Computed values

[r²SCAN + spin-orbit coupling] trigonal CaCO₃ (P321, No. 150), holes: thermoelectric power at room temperature and a carrier density of 1e+18 cm⁻³ = 759 μV/K, thermoelectric power at room temperature and a carrier density of 1e+19 cm⁻³ = 560 μV/K, thermoelectric power at room temperature and a carrier density of 1e+20 cm⁻³ = 363 μV/K, thermoelectric power at room temperature and a carrier density of 1e+21 cm⁻³ = 174 μV/K
[r²SCAN+rVV10] monoclinic K₂AgAuCl₆ (C2/m, No. 12): E_above_hull = 7 meV per atom, E_coh = 2.95 eV per atom, calculated density = 3.71 g/cm^3, formation enthalpy with spin-orbit coupling = -1.287 eV per atom
[r²SCAN with HSE06 band edges] Ba4Nb2TeO12 (R3m), interstitial H, in the growth that favours it most: ΔH_f (E_F = E_VBM + E_g/2) = 0.16 eV
[r²SCAN] titanite-type CaGe₂O₅ (C2/c, No. 15), uniaxial [010] strain of -3%: lowest zone-centre optic mode frequency (negative when imaginary) = 87.61 cm^-1, average ε_∞ = 3.513, mean long-wavelength refractive index = 1.874
[r²SCAN] hexagonal Ti₄HgGaN₂ (P6̄m2, No. 187): bandwidth of hyperbolic dispersion = 0.00 eV, mean imaginary dielectric constant ε₂ due to interband transitions at wavelengths of 800 to 2500 nm = 42
[r²SCAN] Na3PuV2S6 (C2/m): V_zz(V) = -0.38 ×10²¹ V/m², η of the EFG at V = 0.34, absolute value of eQV_zz/h at the vanadium nucleus = 0.474 MHz, frequency of the uppermost V NQR line = 0.100 MHz
[SevenNet-0 (machine-learned potential)] delafossite CuAlO₂ (R3̄m, No. 166): volume per atom = 10.2 Å3/atom; vs measured: volume 10.04 Å³/atom (diffraction)
[r²SCAN + spin-orbit coupling] calcite-type GaBO3 (R-3c), holes: largest ratio of power factor to scattering time at room temperature = 51 ×10¹⁰ W/(m K² s), largest ratio of power factor to scattering time at 600 K = 71 ×10¹⁰ W/(m K² s), largest ratio of power factor to scattering time at 900 K = 74 ×10¹⁰ W/(m K² s)
[r²SCAN] monoclinic RhPtBi₂ (Pm, No. 6): volume-specific absorption cross-section σ_abs/V of a small sphere in H₂O (400–700 nm) = 12 μm²/μm³, volume-specific absorption cross-section σ_abs/V of a small sphere in H₂O (700–1350 nm) = 3.4 μm²/μm³
[r²SCAN] LaRh2Ir (R-3m), 193Ir Mössbauer spectrum: average Mössbauer isomer shift (IS) referenced to iridium metal = 1.02 mm/s
[G₀W₀@r²SCAN] Ti4Ir3 (I4/mmm), start: r²SCAN: inelastic lifetime τ of 2 eV electrons in the G0W0 approximation = 2.9 fs, G0W0 electron inelastic mean free path at 2 eV = 0.9 nm, τ_h at 2 eV (G₀W₀) = 7.7 fs, G0W0 hole inelastic mean free path at 2 eV = 3.3 nm, G0W0 electron inelastic mean free path at 5 eV = 0.7 nm
[r²SCAN+U] rhombohedral In₃CrO₆ (R3̄, No. 148): E_form = -2.04 eV per atom